DFT-r2SCAN predicts that TiRu3Al2 intermetallic [P4/mmm, tetragonal] has a shear modulus G of 112 GPa, an E-modulus of 289 GPa, a transverse contraction ratio of 0.29, a crystallographic density D_x of 8.20 g/cm3, a bulk modulus −V(∂P/∂V) of 224 GPa and an elastic anisotropy index Aᵁ of 0.05.

DFT-r2SCAN predicts that hafnium titanium nickel arsenide (Hf2TiNi4As4) [Pm, monoclinic] has a Hf 5d electron count per atom (filled states) of 3.2, an occupied Hf 5d band centre relative to E_F of -3.37 eV, a Ti 3d electron count per atom (filled states) of 3.0, an occupied Ti 3d band centre relative to E_F of -2.39 eV, a Ni 3d electron count per atom (filled states) of 8.9 and an occupied Ni 3d band centre relative to E_F of -2.37 eV.

DFT-r2SCAN gives BaSr4O5 [C2/m] a slope of E_g versus pressure of -16.9 meV/GPa, a theoretical slope of E_g versus the natural logarithm of volume of 1.49 eV, a theoretical volume deformation potential of the minimum direct band gap of 1.45 eV and a bulk modulus −V(∂P/∂V) of 88.2 GPa.

r²SCAN+rVV10 gives copper(II) hydrogen selenite [P21/c, monoclinic] (at 300 K) a phonon frequency at which cumulative κ_lat reaches 50% of the total of 43 cm⁻¹ and a phonon frequency at which cumulative κ_lat reaches 90% of the total of 208 cm⁻¹.

PET-OMAD-S (machine-learned potential) gives indium gallium aluminum antimonide (In3GaAlSb5) [R3m, rhombohedral] (remark: without LO-TO splitting) a maximum zone-center phonon frequency (no LO-TO splitting) of 310 cm⁻¹.

r²SCAN+U predicts that nickel cobalt iron fluoride (NiCoFeF6) [P42nm, tetragonal] has a slope of E_g versus pressure of -7.0 meV/GPa, a theoretical slope of E_g versus the natural logarithm of volume of 0.82 eV, a theoretical volume deformation potential of the minimum direct band gap of 0.82 eV, a fractional change in magnetic moment per fractional change in volume of 0.06 and a bulk modulus −V(∂P/∂V) of 117 GPa.

DFT-r2SCAN gives yttrium nickel zinc boride (YNi3ZnB) [P6/mmm, hexagonal] a mean atomic volume of 13 Å3/atom.

r²SCAN+rVV10 predicts that C13H15F5OZn [P-1, triclinic] has an electron effective mass at 5° from the a axis of 5.2 m₀, a m_e* at 14° from the (010) plane normal of 8.6 m₀ and an effective mass of electrons at an angle of 12° to the normal of the ab plane of 33 m₀.

HSE06+SOC gives hole transport in calcium yttrium bismuth selenide (CaYBiSe4) [P2/m, monoclinic] a peak thermoelectric power factor per relaxation time at room temperature of 23 ×10¹⁰ W/(m K² s), a peak thermoelectric power factor per relaxation time at 600 K of 48 ×10¹⁰ W/(m K² s) and a peak thermoelectric power factor per relaxation time at 900 K of 60 ×10¹⁰ W/(m K² s).

DFT-r2SCAN predicts that HfNi2Pt [Cmcm] has an electric field gradient V_zz at Hf of -6.25 ×10²¹ V/m², a magnitude of C_Q(Hf) of 509 MHz, a frequency of the uppermost Hf NQR line of 109 MHz, an electric field gradient V_zz at Ni of 2.95 ×10²¹ V/m² and an asymmetry parameter of the electric field gradient at Ni of 0.71.

DFT-r2SCAN predicts that barium strontium scandium telluride (BaSrSc2Te6) [Cm, monoclinic] has a static dielectric constant ε_0 of 16.

As measured, GeTe0.5Se0.5 (alloy, R3m) has a thermal conductivity of 1 W/(m K) (300 K, less the electrons' part). r²SCAN+rVV10 predicts that ordered GeTe0.5Se0.5 [R3m, rhombohedral] (at 300 K) has a κ_L,a of 4.0 W m⁻¹ K⁻¹, a phonon thermal conductivity along b of 4.0 W m⁻¹ K⁻¹ and a lattice part of the thermal conductivity along c of 0.68 W m⁻¹ K⁻¹.

r²SCAN+rVV10 predicts that CsRbPtTe2 [Imm2] has an electron effective mass m_n* (density of states) of 2.0 m₀, a conduction band effective density of states N_c at room temperature of 6.9e+19 per cm³, an energy separation to the next conduction band of 1.70 eV, an effective hole mass of 1.1 m₀, a m*_DOS,h of 1.5 m₀ and a N_V (300 K) of 4.4e+19 per cm³.

DFT-r2SCAN gives the (100) surface plane of MnIr5Al4 intermetallic [P4/mmm, tetragonal] (terminated by 5 Ir, with MnAl4 beneath and, on the other side, MnAl4-terminated, with 5 Ir beneath) an averaged surface energy E_surf of 3.16 J m⁻² and a tensile surface stress averaged over both faces and all in-plane directions of 3.3 N/m.

DFT-r2SCAN gives a substitutional antimony impurity at the tin site (Sb_{Sn}) (next to 2 Bi, 6 Sc and 4 Sn) in Sc2Sn3Bi intermetallic [I41/amd, tetragonal] (1 in 12) an a-axis lattice constant of 4.300 Å, a cell parameter along the c axis of 32.12 Å, an average distance from the dopant site to its 12 nearest neighbors of 3.340 Å and an atomic volume change ΔΩ/Ω_0 of 0.213 %.

DFT-r2SCAN predicts that Sc2WAl3 intermetallic [P63/mmc, hexagonal] has a smallest aluminum–aluminum separation d_min of 2.64 Å, a shortest W–Al distance of 2.68 Å and a shortest Sc–Al distance of 3.02 Å.

DFT-r2SCAN gives VNi5Zn4 intermetallic [P4/mmm, tetragonal] an electric field gradient V_zz at V of 1.52 ×10²¹ V/m², an asymmetry parameter of the electric field gradient at V of 0.00, a magnitude of C_Q(V) of 1.92 MHz and a frequency of the uppermost V NQR line of 0.411 MHz.

DFT-HSE06 predicts that CaB2S4 [Cc] has a theoretical largest eigenvalue gap in the neighborhood of the Fermi level of 3.572 eV and a theoretical ε(lowest unoccupied) − ε(highest occupied) of 3.572 eV.

G0W0 from r²SCAN gives antimony phosphide [Fm-3m, cubic] a hot-electron lifetime at 2 eV (G0W0) of 11.9 fs, a G0W0 electron inelastic mean free path at 2 eV of 19.5 nm, a G0W0 electron inelastic mean free path at 5 eV of 2.9 nm, a G0W0 quasiparticle lifetime of holes 2 eV below the Fermi level of 12.6 fs and a G0W0 hole inelastic mean free path at 2 eV of 15.5 nm.

r²SCAN+rVV10 predicts that Ge3Sb4Te3 [R3m] has a bulk modulus B of 32 GPa.

DFT-r2SCAN predicts that BaHf4(PO4)6 [R-3] has a Ba-projected mean phonon frequency of 80 cm⁻¹, a Hf-projected mean phonon frequency of 164 cm⁻¹, a P-projected mean phonon frequency of 661 cm⁻¹ and an O-projected mean phonon frequency of 508 cm⁻¹.

r²SCAN+SOC predicts that electron transport in thallium vanadium selenide (Tl3VSe4) [I-43m, cubic] has a peak thermoelectric power factor per relaxation time at room temperature of 25 ×10¹⁰ W/(m K² s), a peak thermoelectric power factor per relaxation time at 600 K of 38 ×10¹⁰ W/(m K² s) and a peak thermoelectric power factor per relaxation time at 900 K of 43 ×10¹⁰ W/(m K² s).

DFT-r2SCAN gives calcium copper silicide (Ca3Cu4Si2) [C2/m, monoclinic] an imaginary part of the interband dielectric function at 3 eV of 7.0 and an imaginary part of the interband dielectric function at 5 eV of 5.5.

DFT-r2SCAN predicts that niobium molybdenum carbide (Nb2Mo2C3) [C2/m, monoclinic] has a plasma frequency anisotropy ω_p,mid/ω_p,max along the principal axes of 0.99, a fraction of incident solar radiation absorbed by a flat surface of 41 %, a T_vis (daylight, 10 nm thick film) of 17 %, a LSPR quality factor −ε′/ε″ (λ = 633 nm) of 0.00, a R at 633 nm of 56 % and a polarised reflectance contrast ΔR at 633 nm of 10 points.